Sulfur (S)'s ionization potential is 1000 kJ/mol. In the gas phase, carbon (C) has an ionization potential of 1086 kJ/mol as a free atom. The ionization potential of thallium (Tl) is 589 kJ/mol. The element titanium (Ti) has an ionization potential of 659 kJ/mol.